Compound  Symmetry  Theory  Result  observed
La₂MnO₅  P2₁/c  r2SCAN+U  bulk over shear modulus 2.08; longitudinal sound speed 5.69 km/s; transverse sound speed 3.08 km/s; mean sound speed 3.44 km/s; Debye temperature 440 K; minimum lattice thermal conductivity 1.2 W/(m K)  -
LiAsSe2  Cc  r²SCAN  volume 22.8 Å³ per atom  volume 21.74 Å³/atom (100 K, diffraction)